Calculated properties

Task: estimate the r2SCAN result for YPd$_2$P$_2$ [P4/nmm, No. 129].
Answer: atomic volume 17.0 Å³ per atom

Q: What does PET-MAD-S 1.6+D3(BJ) (machine-learned potential) give for half-Heusler ScRhTe (+1.5% isotropic strain within the (001) plane)?
A: The atomic volume is 20.7 Å³ per atom.

Q: What does r2SCAN give for Y2Ga2Al [Immm]?
A: The atomic volume is 21.8 Å³ per atom.

Task: estimate the r²SCAN+rVV10 result for Cd$_2$GeBr$_6$ [P$\bar{3}$1m, No. 162].
Answer: atomic volume 28.9 Å³ per atom

Task: estimate the SevenNet-l3i5 (machine-learned potential) result for Pt3Al4 [R-3m].
Answer: atomic volume 15.7 Å³ per atom

Task: estimate the r2SCAN result for Cd$_2$ZnS$_2$Te [P3m1, No. 156].
Answer: atomic volume 26.4 Å³ per atom

Task: estimate the r2SCAN result for YHf$_4$Ta$_4$N$_{10}$ [P2/m, No. 10].
Answer: atomic volume 12.0 Å³ per atom

Q: What does SevenNet-l3i5 (machine-learned potential) give for Mg2Zn3Se4Te [R3m] (-3.6% uniaxial strain along [1-100])?
A: The atomic volume is 25.9 Å³ per atom.

Q: What does rev-vdW-DF2 give for W3S2Se2Te2 [P3m1] (-2% biaxial strain in the (0001) plane)?
A: The atomic volume is 21.1 Å³ per atom.

Task: estimate the r²SCAN+U result for Fe2O3 [C2/m].
Answer: atomic volume 11.9 Å³ per atom
Experimentally, Fe2O3 (R-3c) has a volume of 10.06 Å³/atom (diffraction).

Q: What does PET-OMat-S (machine-learned potential) give for Be2Zn3S3Se2 [R3m]?
A: The atomic volume is 19.1 Å³ per atom.

Task: estimate the HSE06 result for NbO$_2$ [Pa$\bar{3}$, No. 205].
Answer: atomic volume 10.6 Å³ per atom
When NbO2 (I41/a) is measured, the volume is 11.71 Å³/atom (diffraction).

Task: estimate the PET-OMat-S (machine-learned potential) result for Ga$_5$AlAs$_4$Sb$_2$ [P3m1, No. 156] (-2.4% isotropic strain within the (0001) plane).
Answer: atomic volume 24.9 Å³ per atom

Q: What does OFR2 give for HfPtAg [I4mm]?
A: The atomic volume is 17.3 Å³ per atom.

Q: What does r2SCAN give for Hf2Pt3In2 [I4/mmm]?
A: The atomic volume is 19.5 Å³ per atom.

Task: estimate the r2SCAN result for K$_7$P [C2/c, No. 15].
Answer: atomic volume 68.2 Å³ per atom